Compound & Space group & Method & Remark & ΔE$_f$ [eV/atom] & experiment \\
\hline
hexagonal Ru$_2$ZrBa$_3$O$_9$ & P6$_3$/mmc & DFT-HSE06 & doubtful: the run may have ended in a false, metastable or unconverged electronic or spin state & -2.33 & - \\
orthorhombic CuMo$_2$Nb & Ama2 & PET-OMAD-S (machine-learned potential) & - & 0.12 & - \\
monoclinic TiRh$_2$Na$_2$O$_6$ & C2/m & DFT-r2SCAN & - & -1.87 & - \\
smithsonite (ZnCO$_3$) & R$\bar{3}$c & r2SCAN+rVV10 & - & -1.62 & formation enthalpy = -812.78 kJ/mol, or -1.6848 eV/atom (smithsonite, 298 K) \\
CsKLiH3 & P21/m & DFT-r2SCAN & - & -0.29 & - \\
2H-VS$_2$ & - & r2SCAN+rVV10 & - & -1.05 & - \\
B2 CoZr & Pm$\bar{3}$m & DFT-PBE & - & -0.31 & formation enthalpy = -71.6 kJ/mol (298 K, direct synthesis calorimetry) \\
HfRuBr6 & P-31m & r2SCAN+D3(BJ) & - & -1.33 & - \\
K2HgSnSe4 & I-42m & DFT-HSE06 & - & -0.83 & - \\
SrCuSi & P63/mmc & DFT-HSE06 & - & -0.32 & - \\
orthorhombic CrVTa & Imma & DFT-r2SCAN & - & -0.10 & - \\
tetragonal Pd$_3$ScZn$_2$ & P4/mmm & r2SCAN+SOC & - & -0.71 & - \\
chalcopyrite ZnSiN$_2$ & - & PBEsol+D3(BJ) & doubtful: it includes the strain energy of another functional's geometry & -0.99 & - \\
monoclinic MnAg$_2$Se$_3$S & P2$_1$/m & r2SCAN+rVV10 & - & -0.25 & - \\
monoclinic LaCa$_5$N$_4$ & C2/m & DFT-r2SCAN & - & -0.97 & - \\
Pt5Cu & P4/mmm & DFT-r2SCAN & - & -0.06 & - \\
Nb4Mo3Mn & P4/mmm & DFT-r2SCAN & - & -0.07 & - \\
rhombohedral Cr$_2$Sr$_3$O$_8$ & R$\bar{3}$m & PBE+D3 & - & -2.57 & - \\
rhombohedral Sn$_2$InLiO$_6$ & R3 & DFT (LDA) & doubtful: it includes the strain energy of another functional's geometry & -2.00 & - \\
boron sillenite (Bi$_{12}$BO$_{20}$) & - & DFT-r2SCAN & - & -1.34 & - \\
tetragonal MnRb$_2$Br$_4$ & I4/mmm & DFT (LDA) & not the ground state; doubtful: it includes the strain energy of another functional's geometry & -1.46 & - \\
orthorhombic Rh$_2$NiTi$_2$ & Cmc2$_1$ & DFT-r2SCAN & - & -0.63 & - \\
monoclinic Hg$_2$PbRb$_2$Te$_4$ & C2/m & r2SCAN+rVV10 & - & -0.66 & - \\
almandine garnet Al$_2$Fe$_3$Si$_3$O$_{12}$ & - & vdW-DF2 & - & -2.49 & formation enthalpy = -5276 kJ/mol (almandine, 298 K) \\
cubic ordered In$_{0.25}$Ga$_{0.75}$As & P$\bar{4}$3m & HSEsol & - & -0.40 & - \\
trigonal ordered SnS$_{1.5}$Te$_{0.5}$ & P3m1 & DFT (LDA) & - & -0.37 & - \\
rhombohedral InYSSe & R3m & WC & doubtful: it includes the strain energy of another functional's geometry & -1.36 & - \\
tetragonal SnFeSbO$_6$ & P4$_2$nm & r2SCAN+U & - & -1.79 & - \\
tetragonal GaNi$_6$Si & P4/mmm & DFT-r2SCAN & - & -0.36 & - \\
CdGeO$_3$ perovskite & - & DFT-r2SCAN & - & -1.56 & - \\
Ho3YIn4Te8 & R-3m & r2SCAN+rVV10 & - & -1.13 & - \\
triclinic AlAg$_9$S$_6$ & P1 & DFT-r2SCAN & - & -0.32 & - \\